DFT results

- IrI2Br (C2/m, monoclinic): hybrid DFT (HSE06) calculated band gap 2.2 eV
- Rb2In4O7 (P-31m): hybrid DFT (HSE06) calculated band gap 3.0 eV
- NiGdSi2 (Cmcm, orthorhombic): DFT (r2SCAN) calculated band gap 0.0 eV
- GaRbGeBr5Cl (P1, triclinic): hybrid DFT (HSE06) calculated band gap 3.0 eV
- magnesium indium sulfide (R-3m, rhombohedral): hybrid DFT (HSE06) calculated band gap 2.0 eV
- MgScNO (P4/mmm): r²SCANh calculated band gap 2.0 eV
- PtCoLa2C (P4/mmm, tetragonal): PBEsol+DMFT calculated band gap 0.0 eV
- Al2ZnCr (I-4m2, tetragonal): PBEsol+SOC calculated band gap 0.0 eV
- Rh12Hf4P (Im-3m, cubic): DFT (r2SCAN) calculated band gap 0.0 eV
- PbB2GeO6 (R-3, rhombohedral): TM calculated band gap 3.8 eV
- BaMgAuGa2 (Imm2), (100) surface, 4.5 Å film: HISS+SOC calculated band gap 0.0 eV
- yttrium oxyfluoride (Pbca, orthorhombic): hybrid DFT (HSE06) calculated band gap 6.6 eV [experiment: YOF (R-3m): band gap 7.2 eV (powder)]
- MoSeCl3 (C2/c): hybrid DFT (HSE06) calculated band gap 2.7 eV
- Pd2Ca2Ge3 (Cmcm, orthorhombic): DFT (r2SCAN) calculated band gap 0.0 eV
- magnesium metagermanate (R-3c, rhombohedral): DD-RSH-CAM with spin-orbit coupling calculated band gap 6.1 eV [experiment: MgGeO3 (Pbca): optical gap 5.68 eV (polycrystal, 295 K, diffuse reflectance)]
- AuCa2O2Br (R-3m, rhombohedral), -4.5% biaxial strain in the (0001) plane, other dimensions held: DD-RSH-CAM calculated band gap 4.7 eV
- ScHg2CuSe4 (I-4, tetragonal), on the lattice of CuHg2AlSe4: r²SCAN+rVV10 calculated band gap 1.0 eV
- Rb4SBr2 (I41/amd, tetragonal): DD-r²SCANH with spin-orbit coupling calculated band gap 4.5 eV
- CoRuIrMgC (Pmmm, orthorhombic), 1 + 1 superlattice: DFT (LDA) calculated band gap 0.0 eV
- Al3GaInSb5 (Cm, monoclinic), +1.6% biaxial strain in the (001) plane, other dimensions held: DFT (r2SCAN) calculated band gap 0.9 eV
- GaInAl2Mn4 (P4/mmm, tetragonal), 1 + 1 superlattice: PBEsol+DMFT calculated band gap 0.0 eV
- TaAu3Se4 (P-43m, cubic): r²SCAN+rVV10 calculated band gap 0.7 eV
- BaCaHgSb2 (Cmc21): hybrid DFT (HSE06) calculated band gap 0.6 eV
- CuIn (P63/mmc, hexagonal), at 10 GPa: r²SCAN+SOC calculated band gap 0.0 eV